Calculated properties

zinc-blende BN (under an applied pressure of 20 GPa) was studied in DFT-PBEsol, where its unit cell dimension a equals 3.551 angstrom, its crystal density equals 3.681 g/cm^3, its nearest-neighbor distance averaged over all atoms equals 1.538 angstrom, its min. B–1NN distance equals 1.538 angstrom, its longest B bond length in the first coordination shell equals 1.538 angstrom and its dilatation ΔV/V equals -4.632 %. When BN (cubic (borazon), F-43m) at ambient pressure is measured, the density is 3.45 g/cm³ (single crystal). When BN (zincblende, F-43m) at ambient pressure is measured, a = 3.616 Å (X-ray powder diffraction).

TiRu₂Ga in P4/mmm (at the lattice parameters of TiRu₂Al) was studied in WC, where its calculated energy gap equals 0.00 eV.

Within a learned potential, Reuss's bound at 300 K, on a structure that the potential relaxed and DFT didn't, CaPdHg2In2 in Pmma is found to have a KR (300 K, MLIP) of 64.3 GPa.

U3WO9(OH)3 in R3 was studied in r2SCAN+U, where its shear modulus equals 39.9 GPa and its Young's modulus of elasticity equals 99.4 GPa.

AgSeO3 in Pnma was studied in DFT-r2SCAN, where its highest magnetic moment on any atom equals 0.44 μ_B, its magnetisation μ0M equals 0.17 T and its energy gain of the FM state over the most stable alternative spin configuration equals 9 meV per magnetic atom.

CaAl2Si2-type BaCd₂As₂ was studied in PET-MAD-S 1.6 (machine-learned potential), where its V/N equals 27.7 Å^3/atom.

CsSrAs in P6̄2m was studied in r2SCAN+rVV10, where its crystal density equals 4.38 g/cm^3, its formation energy with respect to competing phases equals 179 meV per atom and its atomization energy per atom equals 2.77 eV atom⁻¹.

Within DFT-PBEsol, AgTcO₄ in Pmn2₁ is found to have a net magnetic moment μ of 0.00 μ_B/atom.

Within Boltzmann equation in PET-MAD, on a structure that the potential relaxed and DFT didn't, Na₂MgGeO₄ in Pmn2₁ (temperature: 300) is found to have a MLIP-BTE fraction of phonon thermal conductivity arising from intermode tunneling at 300 K of 3 %, a MLIP-BTE ratio of four-phonon to total scattering for heat-conducting modes at T = 300 K of 6 % and a phonon mean free path at which the normalized cumulative κL reaches 0.5 (BTE with an MLFF, T = 300 K) of 47.9 nm.

Within an independent-particle absorption spectrum with spin-orbit coupling (PBE, with HSE06's shift), Pb₃Pa₂O₈ in I4/mmm (gap: HSE06, wavelength: 589, thickness: 500) is found to have a calculated SOC-included offset of the absorption edge above Eg of 0.30 eV, a spread of the absorption onset energy E_onset between polarisations (with SOC) of 0.06 eV, an α at 589 nm with spin–orbit interaction of 0.00 per μm, a maximum theoretical photovoltaic efficiency of a 500 nm thick absorber layer including spin-orbit coupling of 3.9 %, a n(589 nm) with SOC of 2.63 and a birefringence Δn at 589 nm including spin-orbit coupling of 0.098.

Within DFT-r2SCAN, BaAu2P4 in Fddd is found to have a r2SCAN high-frequency relative permittivity of 11.39.

Within HSE06 with spin-orbit coupling, Tl2SnGeI6 in R3 is found to have a HSE06 band-gap energy (SOC included) of 1.12 eV, a VBM spin splitting (HSE06) of 7 meV, an αR (VBM, HSE06) of 0.45 eV Å, a fraction of the valence-band-edge spin texture along a single axis (HSE06) of 50 %, a HSE06 overall share of valence-band-edge spins along a single axis of 50 % and a HSE06 split-off energy at the conduction band minimum of 0.346 eV.